Calculated properties

MgAl2Se2S2 (space group R-3m, No. 166) by r2SCAN+rVV10 -> mean phonon frequency (Mg) 234 cm-1, mean phonon frequency (Al) 317 cm-1, mean phonon frequency (Se) 152 cm-1, mean phonon frequency (S) 247 cm-1
Ga3AlP4 (space group P-43m), P on Al's site, in the growth that favours it most by r2SCAN with HSE06 band edges -> formation energy with Fermi level at valence band top (charge +2) -0.41 eV, formation energy with Fermi level at valence band top (charge +1) 0.76 eV, formation energy with Fermi level at valence band top (charge 0) 2.17 eV, formation energy with Fermi level at valence band top (charge -1) 4.26 eV, formation energy with Fermi level at valence band top (charge -2) 6.93 eV
ordered Sn0.125Ge0.25Si0.625 (space group P-42m, No. 111), +2% [001] uniaxial strain by PBEsol on HSE06 bands with spin–orbit coupling -> hole mobility at 300 K (mean over directions) 2672 cm²/(V s), hole mobility at 300 K (along the stress) 2149 cm²/(V s), hole mobility at 300 K (across the stress, on average) 2934 cm²/(V s)
Na2CdPb (space group Cmcm, No. 63) by PET-MAD-S 1.6 (machine-learned potential) (remark: without LO-TO splitting) -> highest zone-center phonon frequency 176 cm-1
ZnSO4 (space group Cmcm), (112) surface, ending in O over O, from the bulk band edges by HSE -> surface electron affinity 3.47 eV
In2RhS4 (space group Imma, No. 74) by r²SCAN -> formation energy -0.67 eV/atom
Ce2C2Cl (space group C2/c, No. 15) by r²SCAN -> electrons per atom (filled shells, Ce 5d) 1.9, band centre from the Fermi level (filled shells, Ce 5d) -3.27 eV, electrons per atom (filled shells, Ce 4f) 1.1, band centre from the Fermi level (filled shells, Ce 4f) -0.37 eV, electrons per atom (filled shells, C 2p) 3.0, band centre from the Fermi level (filled shells, C 2p) -3.82 eV
CsCl-type PuTe by HSE -> volume 28.8 Å³/atom; vs expt.: PuTe (Fm-3m): volume = 29.55 Å³/atom (diffraction)